Simulation summary

With r2SCAN+rVV10 and r2SCAN, we obtain for AgP3Se6 [C2] a dominant Raman mode frequency of 209 cm^-1, a percent of the area under the Raman spectrum due to the strongest band of 20, an absolute Raman scattering efficiency of the strongest line of 13000 ×10⁻⁹ per cm per sr, a total Raman scattering efficiency of 65000 ×10⁻⁹ per cm per sr and an average electronic permittivity εel of 10.08.
Calculations on Ag₂Cr₂GeS₆ [C2/m, monoclinic] (at a temperature of 300 K) with r2SCAN meta-GGA yield a third- to second-order force ratio F3/F2 in percent at classical thermal displacements of 17, a four-phonon share of heat-carrying phonon scattering in per cent of 18 and a percentage of lattice thermal conductivity from wave-like tunnelling of 3.
Calculations on AgPtO2 [P2/m] (at 300 K) with r2SCAN meta-GGA yield a median phonon MFP for thermal transport of 19 nm, a median vg (heat carriers) of 2.5 km s⁻¹ and a thermal-conductivity-weighted median phonon lifetime of 7.4 ps.
With r2SCAN meta-GGA, we obtain for Ag₂Au₃Ga₂ [C2/m, monoclinic] an imaginary part of the interband dielectric function at 0.5 eV of 67, an imaginary part of the interband dielectric function at 0.75 eV of 54, an imaginary part of the interband dielectric function at 1 eV of 47, an imaginary part of the interband dielectric function at 1.25 eV of 39, an imaginary part of the interband dielectric function at 1.5 eV of 31 and an imaginary part of the interband dielectric function at 2 eV of 18.
Calculations on GaSbO3 [Cc] with HSE06 hybrid DFT yield a theoretical band gap of 3.4 eV.
With r2SCAN+U, we obtain for rutile CrO₂ [P4₂/mnm, tetragonal] a volume of 9 Å^3/atom. As measured, CrO2 (P42/mnm) has a volume of 9.50 Å³/atom (diffraction).
With HSE06 hybrid DFT, we obtain for Mg₄ZnS₅ [R3m, rhombohedral] a volume of 22 Å^3/atom.
Calculations on HfCu₈In₃ [R3m, rhombohedral] with r2SCAN meta-GGA yield a Hf-5d N(EF) per eV per Hf atom of 0.73, a Cu-3d N(EF) per eV per Cu atom of 0.067, an In-5s N(EF) per eV per In atom of 0.074 and an In-5p N(EF) per eV per In atom of 0.24.
Calculations on Cs4NaPu3O12 [Im-3m] with r2SCAN meta-GGA yield a total spin magnetic moment with spin-orbit coupling of 2.74 μB per formula unit.
With r2SCAN+SOC, we obtain for electrons in BaZnGe [P63/mmc] (remark: The undoped crystal's own electrons and holes change the coefficient by 10 μV/K or more up to 10²¹ per cm³ at 300 K, up to 10²¹ at 600 K and up to 10²¹ at 900 K, and the second set's often at heavier doping and lower temperature too. Those values hang on the overlap, and on giving electrons and holes the same relaxation time. r2SCAN can close a real gap. HSE06 gives these bands no gap) a Seebeck coefficient S at T = 600 K and doping concentration 1e+18 cm⁻³ of -4 uV/K, a Seebeck coefficient S at T = 600 K and doping concentration 1e+19 cm⁻³ of -4 uV/K, a Seebeck coefficient S at T = 600 K and doping concentration 1e+20 cm⁻³ of -5 uV/K and a Seebeck coefficient S at T = 600 K and doping concentration 1e+21 cm⁻³ of -13 uV/K.
With HSE06 hybrid DFT, we obtain for the (100) surface of CaC₂O₄ [Pmna, orthorhombic] (terminated by 2 O, with C beneath, from the bulk band edges) a surface electron affinity χ of 3.4 eV.
Calculations on Ga₄SnSe₇ [Pc, monoclinic] with r2SCAN, corrected for spin-orbit coupling yield a theoretical smallest valence-to-conduction band separation at the same k-point of 2.10 eV. As measured, Ga4SnSe7 (Pc) has a band gap of 2.55 eV.
With DFT (PBEsol), we obtain for KSr₂O₆I [R3̄, rhombohedral] a volume of 15 Å^3/atom.
Calculations on MnInCrSe₃ [Cmcm, orthorhombic] with r2SCAN meta-GGA yield a shortest Mn–Se distance of 2.45 Å, a shortest Cr–Se distance of 2.58 Å and a shortest In–Se distance of 3.05 Å.
Calculations on Y₂Mg₃Ni₂ [C2/m, monoclinic] with r2SCAN meta-GGA yield a Vzz(Y) of 2.34 ×10²¹ V/m², an asymmetry parameter η of the Y EFG tensor of 0.89, a Vzz(Ni) of -3.91 ×10²¹ V/m², an asymmetry parameter η of the Ni EFG tensor of 0.40, a Ni quadrupolar coupling magnitude of 15.3 MHz and a Ni NQR frequency ν_NQR (highest line) of 7.85 MHz.
With r2SCAN with HSE06 band edges, we obtain for a cadmium-site vacancy in Cu₂CdSnSe₂S₂ [Fmm2, orthorhombic] (in the growth limit that most favours this defect) a formation energy for EF in the middle of the band gap of 1.30 eV.
With r2SCAN+rVV10, we obtain for Mo₂TeSe₃ [Pm, monoclinic] a molybdenum 4d occupation number per atom of 5.2, a barycentre of the filled part of the Mo 4d band referenced to the Fermi energy of -2.98 eV, a tellurium 5s occupation number per atom of 1.8, a barycentre of the filled part of the Te 5s band referenced to the Fermi energy of -11.42 eV, a tellurium 5p occupation number per atom of 4.1 and a barycentre of the filled part of the Te 5p band referenced to the Fermi energy of -3.02 eV.
With r2SCAN meta-GGA, we obtain for Ca₂Pd₂Ga [Immm, orthorhombic] an imaginary part of the interband dielectric function at 3 eV of 5.8 and an imaginary part of the interband dielectric function at 5 eV of 4.8.
Calculations on LiLa₂AuO₂Te₂ [P4̄m2, tetragonal] (+1.5% (001) biaxial strain) with r2SCAN meta-GGA yield a softest optical mode frequency at q = 0 (negative if unstable) of 28.98 cm^-1, a direction-averaged optical dielectric constant of 7.659 and an orientationally averaged refractive index in the long-wavelength limit of 2.767.
With r2SCAN+U, we obtain for MgFeP4O12 [C2/c] (at 300 K) a phonon frequency below which 50% of the heat is carried of 66 cm^-1.
With r2SCAN+U+rVV10, we obtain for Ti₂V₄O₉ [C2/c, monoclinic] a volume of 10 Å^3/atom.
With r2SCAN meta-GGA, we obtain for TlZnPdF₆ [Imma, orthorhombic] an average Bader volume of Tl of 35.8 Å3, an average Bader volume of Zn of 8.4 Å3, an average Bader volume of Pd of 12.2 Å3 and an average Bader volume of F of 14.6 Å3.
Calculations on Be5Pd [F-43m] with DFT-LDA yield a volume of 9 Å^3/atom.
With r2SCAN+rVV10 shifted to the HSE06 gap, we obtain for PaOSI [R3m] a theoretical E_onset − Eg of 0.16 eV, a lowest photon energy with direct absorption coefficient α_dir ≥ 10 μm⁻¹ of 1.98 eV, a direct-transition absorption coefficient α(589 nm) of 14 per μm and an ideal solar cell efficiency η (thickness L = 0.5 μm, direct absorption) of 23.4 %.
With r2SCAN meta-GGA, we obtain for TlRhIO₆ [P312, trigonal] a DOS(EF) (with SOC) of 0.48 per eV per atom.
Calculations on B₂NP [Pmn2₁, orthorhombic] (shear strain of +1.8% between the [100] and [010] directions) with PBEsol on HSE06 bands+SOC yield an orientation-averaged electron mobility at 300 K of 225.9 cm² V⁻¹ s⁻¹ and a one-third of the trace of the hole mobility tensor at 300 K of 691.4 cm² V⁻¹ s⁻¹.
Calculations on Cu₃AgP₈ [Pc, monoclinic] with r2SCAN meta-GGA yield a volume of 17 Å^3/atom.
Calculations on Au₄In₃Sn [Pmm2, orthorhombic] with r2SCAN meta-GGA yield a C_abs/V of a small sphere in water (400–700 nm) of 8.6 μm²/μm³ and a C_abs/V of a small sphere in water (700–1350 nm) of 2.2 μm²/μm³.
With r2SCAN meta-GGA, we obtain for YNbAl₄ [F4̄3m, cubic] a theoretical band gap of 0.0 eV.
Calculations on Ag₂HgSiTe₄ [I4̄, tetragonal] (temperature: 300, bands: hse06, carriers: electrons, doping: 19) with AMSET without the carriers' screening of phonons (r2SCAN's bands fitted to HSE06's, with spin-orbit coupling) yield an electron mobility at 300 K (AMSET) of 609 cm² V⁻¹ s⁻¹, an AMSET electron mobility along the second-best axis at 300 K of 608 cm² V⁻¹ s⁻¹, a relative contribution of polar optical phonons to electron scattering in the pure crystal at 300 K of 97 %, a Fröhlich scattering rate for electrons in the pristine material at 300 K of 28.1 per ps, an electron mobility at n = 10¹⁹ cm⁻³ and 300 K (AMSET) of 353 cm² V⁻¹ s⁻¹ and an AMSET n-type conductivity at 300 K for n = 10¹⁹ cm⁻³ of 566 S/cm.
Calculations on BaSrMg₁₀ [Pmmm, orthorhombic] with r2SCAN meta-GGA yield a volume of 29 Å^3/atom.
Calculations on MoNi2Si2 [I4/mmm] with PBEsol+DMFT yield a largest long-lived d-shell local moment in the paramagnetic state of 0.140 μ_B, a maximum equal-time d-shell moment of 1.738 μ_B and a mass enhancement factor of 1.170.